First-principles data

r²SCAN gives Na14LiBa14N6 [Fm-3m] a DOS(EF) of 0.53 per eV per atom.

r2SCAN+rVV10 gives beta-gallium monosulfide [P63/mmc] a gravimetric heat capacity (T = 300 K) of 0.440 J/(g K).

r2SCAN+rVV10 predicts that W3MoSe4S4 [P3m1] has a phonon free energy Fph(50 K) of 44 meV/atom, a phonon free energy Fph(100 K) of 42 meV/atom, a phonon free energy Fph(200 K) of 29 meV/atom, a phonon free energy Fph(298 K) of 7 meV/atom, a phonon free energy Fph(600 K) of -102 meV/atom and a phonon free energy Fph(1000 K) of -305 meV/atom.

r²SCAN predicts that LaRhPN [P4/nmm] has an unscreened plasma energy of the conduction electrons of 2.71 eV, a smallest principal Drude plasma energy ħω_p of 2.39 eV, a position of the lowest plasmon resonance of 15.75 eV, a total solar absorptance of an opaque surface of 62 %, a VLT (10 nm film) of 53 % and a spectral width of the hyperbolic regime of 0.00 eV.

N12 predicts that Y2Co2Zn (100) [Immm] (film thickness 8.1 Å) has a calculated band gap of 0.00 eV.

PET-MAD-S 1.6 (machine-learned potential) gives fluorite cadmium difluoride (-1.5% axial strain in the [111] direction) an atomic volume of 13.0 Å³ per atom. In the lab, unstrained CdF2 (Fm-3m) shows a volume of 13.03 Å³/atom (diffraction).

r²SCAN gives TiWFe4 [F-43m] a total magnetic moment per atom of 1.49 μB/atom.

r²SCAN predicts that TmRhB4 [Pbam] has an elastic modulus c11 of 488 GPa, an elastic modulus c12 of 117 GPa, an elastic modulus c13 of 109 GPa, an elastic modulus c22 of 485 GPa, an elastic modulus c23 of 113 GPa and an elastic modulus c33 of 409 GPa.